Within vdW-DF3-opt1, ZnIn2Se4 (space group P-42m) is found to have a minimum optical phonon frequency ω_min at the Γ point (imaginary modes negative) of 52.24 cm-1.

YB3C3 (space group Pm-3n) was studied in r2SCAN, where its G-modulus equals 186 GPa and its modulus of elasticity equals 451 GPa.

Within r2SCAN, the (110) surface of cubic Ca2C3 (space group I-43d, #220) is found to have a specific surface energy of 0.76 J m⁻².

Within PBEsol, neutral antisite La on the Y sublattice (site 1 of 2) in triclinic La2Y3ScTe6 (space group P-1, #2) (36-atom simulation cell) is found to have a density of states within about 0.4 eV of the Fermi energy of 0.670 states/eV per atom.

A Sb monovacancy in tetragonal ScGeSbO6 (space group P4_2nm, #102) was studied in r2SCAN with HSE06 band edges, where its ZPL energy for hole capture by the -2 charge state equals 2.11 eV and its classical barrier for nonradiative hole capture in charge state -2 equals 0.08 eV.

Within PBEsol+DMFT, substitutional P on the Se site (next to 1 Cr and 2 V) in rhombohedral V3CrSe8 (space group R-3m, #166) (substitution level 1/16) is found to have a largest local d moment surviving at long times in the paramagnet of 2.665 μ_B and a max. d-shell μ_inst of 3.058 μ_B.

rhombohedral NaTbSe2 (space group R-3m, #166) (temperature: 600 K) was studied in r2SCAN+rVV10, where its median phonon mean free path for heat conduction equals 9.1 nm, its median v_g (heat carriers) equals 1.8 km s⁻¹ and its τ_median of heat-conducting phonons equals 5.3 ps.

Within r2SCAN, Sc3MgPd2 (space group P4/mmm) is found to have a free-carrier plasma frequency of 4.57 eV, a Fermi velocity v_F (rms) of 4.93 ×10⁵ m/s, a resistivity–mean free path product (ρλ) of 12.1 ×10⁻¹⁶ Ω m², a minimum plasma frequency of 3.43 eV, a largest intraband plasma frequency of 5.04 eV and a resistivity scaling figure of merit ρλ for the best axis of 10.2 ×10⁻¹⁶ Ω m².

rhombohedral GdScO3 (space group R-3c, #167) was studied in r2SCAN shifted to the HSE06 gap, where its index of refraction at 589 nm for light polarized perpendicular to the c-axis equals 2.13 and its n_c(589 nm) equals 2.03. In the lab, GdScO3 (Pnma) shows a refractive index of 2.17 (film, ellipsometry at 400 nm).

YCuMgSe3 (space group Cmcm) was studied in r2SCAN, where its mean Bader effective charge Q_B of Y equals 1.92 e, its mean Bader effective charge Q_B of Cu equals 0.25 e, its mean Bader effective charge Q_B of Mg equals 1.70 e and its mean Bader effective charge Q_B of Se equals -1.29 e.

Cr3Se2S2 (space group C2/m) was studied in r2SCAN, where its free-carrier plasma frequency equals 1.63 eV, its Fermi velocity v_F (rms) equals 2.61 ×10⁵ m/s, its resistivity–mean free path product (ρλ) equals 54.0 ×10⁻¹⁶ Ω m², its minimum plasma frequency equals 1.19 eV, its largest intraband plasma frequency equals 1.87 eV and its resistivity scaling figure of merit ρλ for the best axis equals 42.2 ×10⁻¹⁶ Ω m².

Within PBEsol, cubic ZrPtRuZn (space group F-43m, #216) is found to have a V/N of 15.5 A^3/atom.

Within PBEsol, a neutral Pd monovacancy (site 5 of 7) in orthorhombic Pd14CuBi (space group Amm2, #38) (32 atoms per supercell, pure elements as reference) is found to have an energy of formation of 1.51 eV.

Within r2SCAN, the random-alloy phase of Ba2YRu0.75Ir0.25O6 (space group Fm-3m, #225) is found to have a mean first-shell distance R for Ru–O pairs of 1.96 Å and a mean first-shell distance R for Ir–O pairs of 1.96 Å.

Within r2SCAN, tetragonal MgTi (space group P4/nmm, #129) is found to have a modulus of the titanium nuclear quadrupole coupling e²Qq/h of 3.83 MHz and a highest nuclear quadrupole resonance frequency of titanium of 0.820 MHz.

Within r2SCAN+rVV10, ScSe (space group Cmcm) is found to have an ε″ (interband, 3 eV) of 2.5 and an ε″ (interband, 5 eV) of 6.5.

tetragonal SrRhIrGe2 (space group I-4m2, #119) was studied in vdW-DF-cx (remark: doubtful: it includes the strain energy of another functional's geometry), where its enthalpy of formation equals -0.72 eV atom⁻¹.

Within r2SCAN, Mg2FeIr5Si2 (space group P4/mbm) is found to have a calculated electronic band gap of 0.00 eV.

monoclinic Ba2InNpS6 (space group P2_1/c, #14) was studied in r2SCAN+rVV10, where its enthalpy of formation equals -1.74 eV atom⁻¹.

ScNiBi(110) [F-43m] on a Sr3P2O8(01-12) [R-3m] substrate was studied in r2SCAN+rVV10, where its W_sep equals 0.811 J m⁻², its shortest interatomic distance across the interface equals 2.07 Å and its interfacial dipole equals 1.19 eV.

Within r2SCAN+rVV10, Y4CTe3 (space group Cmmm) is found to have an elastic constant C44 of 41.4 GPa, an elastic constant C55 of 71.3 GPa and an elastic constant C66 of 38.4 GPa.

Within r2SCAN + SOC, trigonal BaCa2Sb2 (space group P-3m1, #164) (remark: The undoped crystal's own electrons and holes change the coefficient by 10 μV/K or more up to 10¹⁸ per cm³ at 900 K, and the second set's often at heavier doping and lower temperature too. Those values hang on the gap, and on giving electrons and holes the same relaxation time. r2SCAN usually makes a gap too narrow. HSE06 gives these bands a gap of 1.62 eV) is found to have an undoped a-axis Seebeck coefficient at 900 K of -636 uV/K and a thermoelectric power of the undoped crystal parallel to the c axis at 900 K of -374 uV/K.

Within r2SCAN, monoclinic AgGeSiP3 (space group Cm, #8) is found to have an average self-force constant of Ag of 80 N/m, an average self-force constant of Ge of 200 N/m, an average self-force constant of Si of 220 N/m and an average self-force constant of P of 186 N/m.

V substituting for Ge in rutile GeO2 (space group P42/mnm) (1 in 8) was studied in PBEsol (remark: doubtful), where its calculated largest gap near E_F equals 0.754 eV. In the lab, undoped GeO2 (rutile, P42/mnm) shows a band gap of 4.68 eV (10 K, optical absorption).

tetragonal Fe4Ni4Rh5 (space group I4/m, #87) was studied in r2SCAN, where its D(E_F) equals 0.63 per eV per atom.

Within r2SCAN with HSE06 band edges, Li on Zn's site in K2Zn(H2P2O7)2·2H2O (space group P-1) (in the growth that favours it most) is found to have a defect formation energy E^f for a mid-gap Fermi level of 0.34 eV.

cubic HoCu4In (space group F-43m, #216) was studied in r2SCAN, where its Ho 5d partial density of states at the Fermi level per eV per Ho atom equals 0.083, its Cu 3d partial density of states at the Fermi level per eV per Cu atom equals 0.015, its In 5s partial density of states at the Fermi level per eV per In atom equals 0.00 and its In 5p partial density of states at the Fermi level per eV per In atom equals 0.12.

tetragonal CaZrN2 (space group P4/mmm, #123) (ordered, space group P2/m, 67% unlike pairs) was studied in RPA@r2SCAN, where its total energy with respect to the R-3m-ordered phase equals 276.6 meV per atom.

La3Zn4Sn4 (space group Immm) was studied in r2SCAN, where its Sn 5s orbital occupancy per atom equals 1.4, its occupied Sn 5s band centre relative to E_F equals -8.06 eV, its Sn 5p orbital occupancy per atom equals 3.4 and its occupied Sn 5p band centre relative to E_F equals -2.84 eV.

Within r2SCAN, LaYGa3 (space group Cmcm) is found to have a Ga 4s orbital occupancy per atom of 1.0, an occupied Ga 4s band centre relative to E_F of -6.44 eV, a Ga 4p orbital occupancy per atom of 2.3 and an occupied Ga 4p band centre relative to E_F of -2.10 eV.

Within r2SCAN, orthorhombic Sr2MgCu2 (space group Immm, #71) is found to have a d ln M/d ln V of 0.15 and a modulus of hydrostatic compression of 33.2 GPa.

Li3Nd2PmSe6 (space group C2/m) was studied in r2SCAN (remark: 4f levels left out), where its formation energy relative to the convex hull equals 0.0 meV per atom and its mass density equals 5.17 g/cm3.